Calculated properties

Crystal	Space group	System	Theory	Remark	Result	experiment
monoclinic SrCo3P4O14	P21/c, No. 14	T = 300 K	r2SCAN+U	-	100 × F_cubic/F_harmonic at classical thermal displacements 13; percent of heat-carrying phonon scattering due to four-phonon processes 6; percent of lattice heat conduction due to interband phonon tunneling 16	-
LiScAs2O7	C2	-	DFT-r2SCAN	has imaginary modes; without LO-TO splitting	highest optical phonon frequency at Γ 935 cm-1	-
monoclinic C14H9Cl2NO	P21, No. 4	-	r2SCAN+rVV10 shifted to the HSE06 gap	-	threshold energy for direct absorption of 1 per micrometer 4.59 eV; calculated excess of the optical onset over the energy gap 0.02 eV; threshold energy for direct absorption of 10 per micrometer 4.68 eV; 589 nm absorption coefficient due to k-conserving transitions 0.00 per μm; limiting efficiency of a 0.5-micrometre-thick solar cell based on the direct absorption spectrum 0.0 %	-
Al8SbAs7	F-43m	Al vacancy, site 16e at 0.13 0.13 0.13, in the growth that favours it most	r2SCAN with HSE06 band edges	further charges may be stable	formation energy at the VBM for charge state -3 6.53 eV	-
tetragonal Pt10RhIr	I4/mmm, No. 139	under 3 GPa	DFT-PBEsol	-	average DOS within approximately ±0.4 eV of the Fermi level 1.443 states/eV per atom	-
cubic InIrLi2	F-43m, No. 216	-	DFT-r2SCAN	-	volume per atom 15.3 A^3/atom	InIrLi2 (Fm-3m): volume 17.01 Å³/atom (diffraction)
tetragonal Fe2MnCr	P4mm, No. 99	-	DFT-r2SCAN	-	bare intraband plasma frequency ħω_p 3.45 eV; minimum unscreened ħω_p over polarizations 3.28 eV; lowest plasmon energy 15.64 eV; solar energy absorption of an opaque layer 41 %; daylight transmittance of a 10 nm film 19 %; spectral extent of optical hyperbolicity 0.00 eV	-
orthorhombic Al2SrSe4	Cccm, No. 66	Mg_Al	r2SCAN+rVV10 with HSE06 band edges	-	acceptor ionization energy (0/−) 0.78 eV; trap depth Ec − Et (0/−) 3.32 eV	-
tetragonal PtNb4Ta4	I4/mmm, No. 139	-	DFT-r2SCAN	-	interband part of Im ε(ω) at a photon energy of 3 eV 16; interband part of Im ε(ω) at a photon energy of 5 eV 17	-
monoclinic Sn5Co2La4	C2/m, No. 12	(20-1) slab, terminated by Sn over La and, on the other side, terminated by La over CoSn	DFT-r2SCAN	-	average surface energy 0.85 J/m2; mean direction-averaged surface stress (tensile positive) 0.6 N/m	-
C-type Y2O3	-	P_O	r2SCAN with HSE06 band edges	further charges may be stable	no-phonon line energy for hole trapping by the defect in charge state -1 3.23 eV; lattice relaxation energy for hole capture by the -1 charge state 0.93 eV; ⟨ħω⟩ (h⁺ capture, initial q = -1) 52 meV; lower limit of the Huang-Rhys parameter for hole capture at q = -1 17.8; crossing-point barrier for nonradiative multiphonon hole capture by the center in charge state -1 1.42 eV; emission peak energy for radiative hole capture in charge state -1 2.30 eV	-
MgF2	Pbcn	-	DFT-HSE06	-	calculated bandgap 9.58 eV	MgF2 (P42/mnm): band gap 12.4 eV (reflectance)
Ba3Pt3Zn	Cmcm	-	DFT-r2SCAN	-	reflectance dip wavelength 600 nm; reflectance R(λ_dip) 39 %	-
triclinic Bi3O10As2	P-1, No. 2	-	DFT-r2SCAN	-	calculated bandgap 0.31 eV	-
AuSb2S2	-	Te_Sb (5-fold site) in a sheet, 1 out of 8	DFT-HSE06	doubtful	calculated occupied-unoccupied gap 0.000 eV	-
hexagonal La2RbCsO4	P-6m2, No. 187	-	DFT-PBEsol	-	lowest q = 0 optical phonon frequency ν_opt (minus sign if imaginary) 34.76 cm-1; average ε∞ 4.052; long-wavelength index of refraction (isotropic average) 2.013; refractive index difference ne − no -0.122	-